{"formula": "Ir2SnSb", "sg": "No. 26", "xc": "r²SCAN+rVV10", "calculated density [g cm⁻³]": 13.82, "signed distance to the hull of all other phases (positive above) [meV per atom]": 17, "E_coh [eV per atom]": 5.64, "density of states at the Fermi level [per eV per atom]": 0.21}
{"formula": "ZrSnO3", "sg": "R-3c", "xc": "r2SCAN meta-GGA", "calculated density [g cm⁻³]": 6.18, "E_coh [eV per atom]": 6.03}
{"formula": "CaMgPb2P4", "sg": "No. 17", "case": "2 + 2 superlattice", "xc": "HSE06 hybrid DFT", "calculated density [g cm⁻³]": 4.396, "average nearest-neighbor distance [Å]": 2.623, "cell length a [Å]": 6.229, "unit cell dimension b [Å]": 11.83, "unit-cell edge length c [Å]": 6.179, "average distance from Mg to its 4 nearest neighbors [Å]": 2.600}
{"formula": "Ta5Re2Os8Al5", "sg": "No. 123", "xc": "r2SCAN meta-GGA", "calculated density [g cm⁻³]": 16.39, "signed distance to the hull of all other phases (positive above) [meV per atom]": 60, "E_coh [eV per atom]": 7.44, "density of states at the Fermi level [per eV per atom]": 0.34}
{"formula": "Ga5AlN3As3", "sg": "No. 8", "xc": "GGA-PBEsol", "calculated density [g cm⁻³]": 5.487, "average nearest-neighbor distance [Å]": 2.103, "cell length a [Å]": 11.67, "unit cell dimension b [Å]": 3.598, "unit-cell edge length c [Å]": 10.12, "β (conventional cell) [°]": 113.8}
{"formula": "GdCu6O8Cl", "sg": "No. 225", "xc": "r²SCAN+U", "calculated density [g cm⁻³]": 5.91, "signed distance to the hull of all other phases (positive above) [meV per atom]": 3, "density of states at the Fermi level [per eV per atom]": 0.19}
{"formula": "Rb3Y2(AsO4)3", "sg": "No. 5", "xc": "r2SCAN meta-GGA", "calculated density [g cm⁻³]": 4.52, "signed distance to the hull of all other phases (positive above) [meV per atom]": 23, "E_coh [eV per atom]": 4.97}
{"formula": "CdAu2O4", "sg": "No. 88", "xc": "r²SCAN+rVV10", "calculated density [g cm⁻³]": 10.81, "signed distance to the hull of all other phases (positive above) [meV per atom]": -132, "E_coh [eV per atom]": 3.54}
{"formula": "BiMg2VO6", "sg": "No. 63", "xc": "r2SCAN meta-GGA", "calculated density [g cm⁻³]": 5.07, "signed distance to the hull of all other phases (positive above) [meV per atom]": 6, "E_coh [eV per atom]": 5.22, "experimental value": "density = 5.093 g/cm³ (single crystal, calculated from X-ray cell, single-crystal X-ray diffraction)"}
{"formula": "Nb5W3", "sg": "No. 65", "xc": "r2SCAN meta-GGA", "calculated density [g cm⁻³]": 12.36, "signed distance to the hull of all other phases (positive above) [meV per atom]": 20, "E_coh [eV per atom]": 7.02, "density of states at the Fermi level [per eV per atom]": 0.90}
{"formula": "R-niobium(V) oxide", "xc": "rVV10", "calculated density [g cm⁻³]": 4.375, "average nearest-neighbor distance [Å]": 1.876, "cell length a [Å]": 13.06, "unit cell dimension b [Å]": 3.855, "unit-cell edge length c [Å]": 4.009, "β (conventional cell) [°]": 90.67, "experimental value": "Nb2O5 (phase not stated): density = 4.47 g/cm³ (theoretical (fully dense))"}
{"formula": "Cu16Zn7CrSn8S32", "sg": "No. 5", "xc": "HSEsol", "calculated density [g cm⁻³]": 4.65, "signed distance to the hull of all other phases (positive above) [meV per atom]": 15}
{"formula": "ZrCo3B2", "sg": "R-3m", "xc": "r2SCAN meta-GGA", "calculated density [g cm⁻³]": 7.99, "E_coh [eV per atom]": 5.83, "density of states at the Fermi level [per eV per atom]": 0.37}
{"formula": "Au6In", "sg": "No. 148", "xc": "r2SCAN meta-GGA", "calculated density [g cm⁻³]": 16.9}
{"formula": "MnNiGa2", "sg": "P4/mmm", "xc": "r2SCAN meta-GGA", "calculated density [g cm⁻³]": 8.13}
{"formula": "amorphous Sb18Si11S71", "xc": "a learned potential", "remark": "the network and its density may be an artifact of the potential", "mass density (ρ) [g cm⁻³]": 2.842, "number density [atoms/nm³]": 35.827}
{"formula": "Pd2Cu5Al", "sg": "P4/mmm", "xc": "r2SCAN meta-GGA", "calculated density [g cm⁻³]": 9.22, "signed distance to the hull of all other phases (positive above) [meV per atom]": 36, "E_coh [eV per atom]": 4.19, "density of states at the Fermi level [per eV per atom]": 0.31}
{"formula": "L12 ZrIr3", "xc": "r2SCAN meta-GGA", "calculated density [g cm⁻³]": 17.92, "signed distance to the hull of all other phases (positive above) [meV per atom]": -129, "E_coh [eV per atom]": 7.57, "density of states at the Fermi level [per eV per atom]": 0.63}
{"formula": "CeY3Pa4C8", "sg": "R-3m", "xc": "HSE06 hybrid DFT", "calculated density [g cm⁻³]": 8.97, "signed distance to the hull of all other phases (positive above) [meV per atom]": 20}
{"formula": "Ba7Bi3O2", "sg": "No. 139", "xc": "r2SCAN meta-GGA", "calculated density [g cm⁻³]": 6.30, "signed distance to the hull of all other phases (positive above) [meV per atom]": 28, "E_coh [eV per atom]": 3.93, "density of states at the Fermi level [per eV per atom]": 0.38}
{"formula": "CaCu2O4", "sg": "No. 88", "xc": "r2SCAN meta-GGA", "calculated density [g cm⁻³]": 5.02, "signed distance to the hull of all other phases (positive above) [meV per atom]": -76, "E_coh [eV per atom]": 4.54}
{"formula": "WNi9Ga2", "sg": "No. 123", "xc": "r2SCAN meta-GGA", "calculated density [g cm⁻³]": 10.49, "signed distance to the hull of all other phases (positive above) [meV per atom]": -4, "E_coh [eV per atom]": 4.85, "density of states at the Fermi level [per eV per atom]": 0.26}
{"formula": "A15 Ta3Au", "sg": "No. 223", "xc": "r2SCAN meta-GGA", "calculated density [g cm⁻³]": 17.37, "average nearest-neighbor distance [Å]": 2.682, "cell length a [Å]": 5.210, "average distance from the Ta site to its 14 nearest neighbors [Å]": 3.028, "experimental value": "a = 5.22 Å (diffraction)"}
{"formula": "Mn2FeB6", "sg": "No. 194", "xc": "r2SCAN meta-GGA", "calculated density [g cm⁻³]": 5.60, "signed distance to the hull of all other phases (positive above) [meV per atom]": 107, "E_coh [eV per atom]": 5.56, "density of states at the Fermi level [per eV per atom]": 0.25}
{"formula": "Ba6In5N", "sg": "No. 167", "xc": "r²SCAN+rVV10", "calculated density [g cm⁻³]": 5.47, "signed distance to the hull of all other phases (positive above) [meV per atom]": -16, "E_coh [eV per atom]": 3.26, "density of states at the Fermi level [per eV per atom]": 0.60}
{"formula": "Sn5Te4", "sg": "No. 87", "xc": "r²SCAN+rVV10", "calculated density [g cm⁻³]": 6.44, "signed distance to the hull of all other phases (positive above) [meV per atom]": 181, "E_coh [eV per atom]": 3.11, "density of states at the Fermi level [per eV per atom]": 0.34}
{"formula": "KAg3ZnC6N6", "sg": "No. 149", "xc": "HSE06 hybrid DFT", "calculated density [g cm⁻³]": 2.824, "average nearest-neighbor distance [Å]": 1.485, "cell length a [Å]": 7.101, "unit-cell edge length c [Å]": 7.865, "average distance from the Zn site to its 6 nearest neighbors [Å]": 2.157}
{"formula": "BaCaSi", "sg": "No. 62", "xc": "r²SCAN+rVV10", "calculated density [g cm⁻³]": 3.49, "signed distance to the hull of all other phases (positive above) [meV per atom]": -39, "E_coh [eV per atom]": 3.64}
{"formula": "TiW", "sg": "No. 11", "xc": "r2SCAN meta-GGA", "calculated density [g cm⁻³]": 11.9}
{"formula": "Ge2ZnS2Te", "sg": "No. 164", "xc": "r2SCAN meta-GGA", "calculated density [g cm⁻³]": 5.385, "average nearest-neighbor distance [Å]": 2.703, "cell length a [Å]": 3.895, "unit-cell edge length c [Å]": 9.445, "average distance from the Zn site to its 6 nearest neighbors [Å]": 2.623}
{"formula": "amorphous Co56P21Zr12B11", "xc": "r2SCAN meta-GGA", "remark": "a learned potential made the glass", "mass density (ρ) [g cm⁻³]": 7.323, "energy of formation [eV per atom]": -0.356}
{"formula": "zinc gallium selenide (ZnGa2Se4)", "sg": "No. 227", "case": "-3% uniaxial strain along [110]", "xc": "HSE06 hybrid DFT", "calculated density [g cm⁻³]": 5.699, "average nearest-neighbor distance [Å]": 2.494, "shortest Ga–X distance (X in the first shell) [Å]": 2.551, "maximum first-shell bond length around gallium [Å]": 2.629, "mean ε_trans [%]": 0.961, "experimental value": "unstrained ZnGa2Se4 (defect chalcopyrite, I-4): density = 5.21 g/cm³ (structure uncertain)"}